crystal; symmetry; case; expt.; theory; remark; result
ordered Na0.5Li1.5Si3; #62; negative charge carriers (e⁻); -; r²SCAN + SOC; The undoped crystal's own electrons and holes change the coefficient by 10 μV/K or more up to 10¹⁸ per cm³ at 300 K, up to 10¹⁹ at 600 K and up to 10²⁰ at 900 K, and the second set's often at heavier doping and lower temperature too. Those values, of which some even have their sign reversed, hang on the gap, and on giving electrons and holes the same relaxation time. r2SCAN usually makes a gap too narrow. HSE06 gives these bands a gap of 0.47 eV; "thermoelectric power at 600 K and a carrier density of 1e+19 cm⁻³ -203 uV/K; thermoelectric power at 600 K and a carrier density of 1e+20 cm⁻³ -257 uV/K; thermoelectric power at 600 K and a carrier density of 1e+21 cm⁻³ -92 uV/K"
Ba2Zn; #139; -; -; optB86b-vdW; -; "energy barrier for interlayer sliding 8.42 meV Å⁻²; sliding energy barrier (higher value if there are two interlayer gaps) 8.42 meV Å⁻²"
La2AgSi; #11; -; -; r2SCAN; -; "plasma energy ħω_p 1.90 eV; square root of the mean-square Fermi velocity 2.51 ×10⁵ m/s; ρ_0λ product 36.6 ×10⁻¹⁶ Ω m²; ω_p,min 1.69 eV; Drude plasma energy (maximum over directions) 2.20 eV; figure of merit ρλ along the optimal transport axis 27.8 ×10⁻¹⁶ Ω m²"
LaRh4Zn8; #139; -; -; r2SCAN; -; "ε_2 at 3 eV excluding the intraband (Drude) term 12; ε_2 at 5 eV excluding the intraband (Drude) term 6.5"
TaOsTe4; Pmn21; -; -; r²SCAN+rVV10; -; "Os-5d N(E_F) per eV per Os atom 0.61; Ta-5d N(E_F) per eV per Ta atom 0.33; Te-5s N(E_F) per eV per Te atom 0.008; Te-5p N(E_F) per eV per Te atom 0.27"
Zr2Sn3Se10; #12; -1.6% uniaxial strain parallel to [010]; -; LDA; -; atomic volume 24.5 Å3/atom
selenium; #148; -; Se (P3221): smallest direct gap 1.95 eV (at an unstated temperature); r²SCANh; -; computed lowest direct band-gap energy E_dir 2.267 eV
ScTa3; P63/mmc; -; -; r²SCAN+SOC; -; atomic volume 19.6 Å3/atom
Sr4Pd3Zn; #25; -; -; r2SCAN; -; "intensity reflection coefficient at 450 nm 42 %; intensity reflection coefficient at 550 nm 50 %; intensity reflection coefficient at 633 nm 53 %; intensity reflection coefficient at 650 nm 53 %"
Pd4Au(001); #71; slab thickness = 6.9 Å; -; optPBE-vdW; -; E_vac − E_F 5.09 eV
CaMgNi4; #216; -; -; r2SCAN; -; local magnetic moment on Ni 0.39 Bohr magnetons
Co2Mn3Fe(PO4)6; #1; -; -; r²SCAN+U shifted to the HSE06 gap; -; "RI at 589 nm (36° from the c axis) 2.03; principal refractive index at 589 nm (35° from a) 2.11; principal refractive index at 589 nm approximately along b* 2.17"
ordered AgBSe0.5Te1.5; #5; biaxially strained by +3% in the (001) plane; -; r2SCAN; -; "min. optical phonon freq. at Γ (imag. as negative) 29.36 cm-1; mean electronic dielectric constant ε_∞ 9.854; directionally averaged long-wavelength refractive index 3.139"
K2CaHfSe4; #10; -; -; r²SCAN+rVV10; -; atomic volume 27.3 Å3/atom
CaZrN2; R-3m; -; -; r2SCAN; -; CBM effective mass 0.32 m₀
C12H20Cl2N2OPt; #2; -; -; r²SCAN+rVV10; -; "carbon 2p occupation number per atom 2.9; carbon 2p band centre (filled states only, valence band top at zero) -5.15 eV; oxygen 2p occupation number per atom 4.2; oxygen 2p band centre (filled states only, valence band top at zero) -4.72 eV; chlorine 3p occupation number per atom 5.5; chlorine 3p band centre (filled states only, valence band top at zero) -2.32 eV"
Ni4Cu; #71; -; -; r2SCAN; -; "intensity reflection coefficient at 450 nm 65 %; intensity reflection coefficient at 550 nm 67 %; intensity reflection coefficient at 633 nm 69 %; intensity reflection coefficient at 650 nm 69 %"
GaV2S4; Imm2; -; -; r2SCAN; -; mean V spin moment together with the spin it induces in its surroundings 0.65 Bohr magnetons
YRh5As2; #71; -; -; r2SCAN; -; "C44 52.9 GPa; C55 117 GPa; C66 78.5 GPa"
Zn4MnTe5; #82; at T = 300 K; -; r²SCAN+rVV10; -; "frequency at which the normalised accumulated lattice thermal conductivity reaches 50% 30 cm-1; frequency at which the normalised accumulated lattice thermal conductivity reaches 90% 67 cm-1"
CrAl; Fd-3m; -; -; r2SCAN; -; atomic volume 13.8 Å3/atom
Na5ErMo4O16; #88; at T = 300 K; -; r2SCAN; -; "Λ_median of heat-carrying phonons 19 nm; median velocity of the phonons responsible for heat conduction 2.3 km s⁻¹; median τ of heat-carrying phonons 8.0 ps"
BiCoF6; #2; -; -; r²SCAN+U; -; largest sphere-integrated spin magnetic moment 3.15 Bohr magnetons
ordered Si0.5Sn0.5(100); #58; 12.0 Å film with H-terminated surfaces; -; LAK; -; E_vac − E_VBM 5.03 eV